Computed values

With r2SCAN, we obtain for tetragonal CuRh$_4$Zn$_3$ (space group #139) a shear modulus G of 74.5 GPa, a Young's modulus of 199 GPa, a Poisson's ratio of 0.33, a calculated density of 10.6 g/cm3, a bulk modulus (K) of 198 GPa and a universal anisotropy of 1.7.
With r2SCAN, we obtain for γ′-trinickel aluminide (space group #221) a shear modulus G of 102 GPa and a Young's modulus of 261 GPa. Experiment gives it a shear modulus of 77 GPa (γ', polycrystalline average) and a Young's modulus of 200 GPa.
Calculations on CuCrO2 (space group P63/mmc) with r2SCAN+U yield a shear modulus G of 60.9 GPa, a Young's modulus of 163 GPa, a Poisson's ratio of 0.34, a calculated density of 5.62 g/cm3, a bulk modulus (K) of 160 GPa and a universal anisotropy of 2.0. In experiments on CuCrO2 (3-layer polytype, R-3m), the bulk modulus is 156 GPa (powder, synchrotron XRD in diamond anvil cell).
With r2SCAN, we obtain for orthorhombic MoNb$_{15}$ (space group #65) a shear modulus G of 21.8 GPa, a Young's modulus of 62.7 GPa, a Poisson's ratio of 0.44, a calculated density of 8.66 g/cm3, a bulk modulus (K) of 179 GPa and a universal anisotropy of 6.3.
With r2SCAN, we obtain for hexagonal IrNi$_{11}$ (space group #189) a shear modulus G of 89 GPa and a Young's modulus of 237 GPa.
Calculations on Li3ScRh2O6 (space group C2/m) with r2SCAN yield a shear modulus G of 60.7 GPa, a Young's modulus of 157 GPa, a Poisson's ratio of 0.29, a calculated density of 5.35 g/cm3, a bulk modulus (K) of 122 GPa and a universal anisotropy of 0.84.
Calculations on tetragonal Pt$_4$Rh$_5$V$_4$ (space group #87) with r2SCAN yield a shear modulus G of 115 GPa, a Young's modulus of 300 GPa, a Poisson's ratio of 0.30, a calculated density of 13.7 g/cm3, a bulk modulus (K) of 253 GPa and a universal anisotropy of 0.59.
With r2SCAN, we obtain for SrMgAl2Sn (space group Imm2) a shear modulus G of 28.6 GPa, a Young's modulus of 71.7 GPa, a Poisson's ratio of 0.25, a calculated density of 3.77 g/cm3, a bulk modulus (K) of 48.5 GPa and a universal anisotropy of 0.05.
Calculations on tetragonal FN$_2$Ti$_2$ (space group #139) with r2SCAN yield a shear modulus G of 122 GPa, a Young's modulus of 310 GPa, a Poisson's ratio of 0.27, a calculated density of 4.51 g/cm3, a bulk modulus (K) of 223 GPa and a universal anisotropy of 1.8.
Calculations on monoclinic BaCaH$_2$O$_8$P$_2$ (space group #14) with r2SCAN yield a shear modulus G of 32.0 GPa, a Young's modulus of 82.3 GPa, a Poisson's ratio of 0.29, a calculated density of 3.65 g/cm3, a bulk modulus (K) of 62.6 GPa and a universal anisotropy of 0.33.
Calculations on monoclinic Ca$_2$O$_8$Ru$_3$ (space group #12) with r2SCAN yield a shear modulus G of 48 GPa and a Young's modulus of 128 GPa.
With r2SCAN, we obtain for inverse Heusler AlCoFe$_2$ a shear modulus G of 63 GPa and a Young's modulus of 168 GPa.